DFT results

## radium strontium arsenide (RaSrAs2) in P-62m, temperature: 300
Boltzmann equation in r2SCAN+rVV10 results
isotropically averaged lattice contribution to the thermal conductivity at room temperature (vdW-corrected r2SCAN): 1.79 W/m-K

## copper beryllium gallium selenide (CuBe2GaSe4) in I-4
r2SCAN, averaged at 300 K results
⟨m_h*⟩: 0.83 mₑ

## Ba5GaBi2 intermetallic in I4/mcm
r2SCAN results
E_f: -0.9 eV atom⁻¹

## NaAsSe2 in Cc
r2SCAN results
E_f: -0.7 eV atom⁻¹

## cesium cobalt oxide (Cs2Co2O5) in Cmce
r2SCAN+rVV10 results
largest atomic magnetic moment: 2.63 μB
magnetization: 0.00 T
energy change from FM to the most stable non-FM ordering: -571 meV per magnetic atom

## RbSnIBr2 in P4/mbm
r2SCAN+rVV10 results
mean effective mass m* of the heavier charge carrier: 0.13 mₑ

## sodium chromium oxide (Na3CrO4) in I-42m
r2SCAN+U results
calculated direct band gap: 0.76 eV

## Na2CN2 in C2/m
r2SCAN+rVV10 results
ε(0): 6

## Sr3(AsO4)2 in R-3m
r2SCAN, of the electrons alone, at long wavelengths results
refractive index n: 1.776
linear birefringence: 0.017

## KBr2Cl in P2_1/m
r2SCAN+rVV10 results
bulk modulus (K): 15 GPa
modulus of rigidity (G): 5 GPa
Young's modulus: 14 GPa

## CaCuGa intermetallic in Pnma
r2SCAN results
calculated E_gap: 0.0 eV

## rock salt BaS in Fm-3m
PBEsol results
a-axis lattice constant: 6.352 Å
density ρ: 4.389 g/cm^3
⟨d_NN⟩: 3.176 Å
measured: a = 6.384 Å, density 4.3 g/cm³ (cubic, 293 K)

## GaY2N3 in P3m1
r2SCAN results
hole conductivity effective mass (directional harmonic mean): 2.358 mₑ

## lonsdaleite Si, +3% biaxial strain in the (10-10) plane
r2SCAN results
calculated E_gap: 0.3 eV
measured: unstrained Si (4-layer polytype, P63/mmc): band gap 1.2 eV (optical transmission)

## Cd(SeCN)2 in P2_1/c
r2SCAN results
remark: without LO-TO splitting
highest Γ-point phonon frequency: 2161 cm^-1

## Mo3Ga3GeSi2 in C2
r2SCAN results
incompressibility: 185 GPa

## ZrAg2Cd intermetallic in Fm-3m
PBEsol results
incompressibility: 119 GPa

## magnesium gallium oxide (Mg3Ga2O6) in C2/m
HSE06 results
V/N: 10 Å³ per atom

## HfSiC2 in P-4m2, -2% biaxial strain in the (001) plane
PBEsol results
average in-plane stress (tensile positive): -5.834 GPa

## zinc blende GaP in F-43m, +1.6% biaxial strain in the (001) plane
HSE06@PBE results
calculated direct gap E_g,dir: 2.519 eV
measured: unstrained GaP (F-43m): smallest direct gap 2.78 eV (E0 end point of the alloy series)

## manganese technetium oxide (MnTcO3) in Pnma
r2SCAN+U results
E_f: -1.9 eV atom⁻¹

## cesium niobium chloride (Cs3Nb2Cl15) in P-1, temperature: 300, bands: hse06, carriers: holes, doping: 19
AMSET (r2SCAN's bands fitted to HSE06's, with spin-orbit coupling) results
thermoelectric power from AMSET for 10¹⁹ holes/cm³ at room temperature: 504 μV/K

## cesium manganese oxide (Cs3Mn2O8) in R-3m, double counting: following, kelvin: 600
PBEsol+DMFT at 600 K results
percentage of magnetic-ion-derived states at the poorer edge of the DMFT gap E_g, reported as 0 if E_g is zero or set by a wide band: 0.0 %

## NaSCN in Pnma
a symmetry test for piezoelectricity results
highest thin-film figure of merit for energy harvesting (e31,f²/ε): 0.0 GPa
hydrostatic charge constant (d_h): 0.0 pC/N
highest piezoelectric charge constant in shear: 0.0 pC/N
maximum thickness-shear mode (TSM) coupling k²: 0.0 %